DFT results

| Compound | Space group | Case | Theory | Remark | Result | experimental value |
|---|---|---|---|---|---|---|
| Ca-Ag compound Ca3Ag5 | P-62m, No. 189 | - | r²SCAN | - | imaginary part of the interband dielectric function at 3 eV 3.1; imaginary part of the interband dielectric function at 5 eV 3.7 | - |
| samarium metaborate | C2/c, No. 15 | - | r²SCAN | - | K/G 2.50; vl 6.71 km s⁻¹; transverse sound velocity 3.42 km s⁻¹; average acoustic velocity 3.84 km s⁻¹; Debye temperature θD 532 K; glass limit of κ_lat 1.6 W/(m·K) | - |
| GeSi5 | P3m1 | - | HSE06 | doubtful: it includes the strain energy of another functional's geometry | formation energy 0.0 eV atom⁻¹ | - |
| indium uranium bromide (In2UBr6) | P21/c, No. 14 | - | r2SCAN+U | - | electron occupation of the 5s subshell per indium atom 2.0; indium 5s band centre (filled states only, valence band top at zero) -1.99 eV; electron occupation of the 5p subshell per indium atom 0.8; electron occupation of the 6d subshell per uranium atom 2.2; electron occupation of the 5f subshell per uranium atom 2.8; uranium 5f band centre (filled states only, valence band top at zero) -0.80 eV | - |
| hafnium tantalum carbide (HfTaC2) | R-3m, No. 166 | - | r²SCAN | - | modulus of rigidity (G) 220 GPa; Young modulus 529 GPa | HfTaC2 (alloy, Fm-3m): Young's modulus = 559.3 GPa |
| Ho-Au-Ga compound HoAu3Ga7 | R-3c, No. 167 | (10-10) facet | r2SCAN+rVV10 | - | E_surf 1.2 J/m^2 | - |
| lanthanum silver gallium sulfide (La2AgGaS5) | Cmc21, No. 36 | holes | r2SCAN + SOC | The undoped crystal's own electrons and holes change the coefficient by 10 μV/K or more up to 10¹⁸ per cm³ at 900 K, and the second set's often at heavier doping and lower temperature too. Those values hang on the gap, and on giving electrons and holes the same relaxation time. r2SCAN usually makes a gap too narrow. HSE06 gives these bands a gap of 2.11 eV | Seebeck coefficient at 300 K and a carrier concentration of 1e+18 cm⁻³ 710 uV/K; Seebeck coefficient at 300 K and a carrier concentration of 1e+19 cm⁻³ 512 uV/K; Seebeck coefficient at 300 K and a carrier concentration of 1e+20 cm⁻³ 317 uV/K; Seebeck coefficient at 300 K and a carrier concentration of 1e+21 cm⁻³ 139 uV/K | - |
| sulvanite Cu3NbTe4 | - | - | r2SCAN+rVV10 | - | formation energy relative to the convex hull 0.0 meV atom⁻¹; cohesive energy of the solid 3.98 eV atom⁻¹; mass density 6.40 g/cc; formation energy with SOC -0.321 eV atom⁻¹ | - |
| LuNbO4 (010) [C2/c] on top of Na2O (111) [Fm-3m] | - | - | r2SCAN+rVV10 with HSE06 band edges | - | hole barrier from LuNbO4 into Na2O -3.75 eV; electron barrier from Na2O into LuNbO4 -2.14 eV | - |
| lithium lead indium oxide (LiPb2InO6) | R3, No. 146 | - | r2SCAN shifted to the HSE06 gap | - | calculated offset of the absorption onset above the band gap 0.27 eV; direct optical absorption onset E_onset at 10 μm⁻¹ 2.55 eV; α at 589 nm (direct transitions only) 2.5 per μm; ideal solar cell efficiency η (thickness L = 0.5 μm, direct absorption) 21.1 % | - |
| sodium lanthanum telluride (NaLa5Te8) | I-4, No. 82 | - | Boltzmann equation in the hybrid HSE06 | - | HSE06 coherence fraction κC/(κP + κC) at 300 K 18.32 %; ratio of largest to smallest principal lattice thermal conductivity at 300 K from the phonon Boltzmann equation at the HSE06 level 1.07; phonon thermal conductivity κph in the direction where it is lowest, from the Boltzmann equation with HSE06 at 300 K 0.94 W/(m·K); HSE06 average phonon linewidth-to-frequency ratio at 300 K 2.6 %; direction-averaged lattice thermal conductivity κ_lat at 300 K from the HSE06 phonon BTE 0.96 W/(m·K) | - |
| calcium aluminum silicide (Ca2Al3Si4) | Cmc21, No. 36 | (010) facet, outermost layer 2 Si, subsurface Al | r²SCAN | - | E_surf 0.8 J/m^2 | - |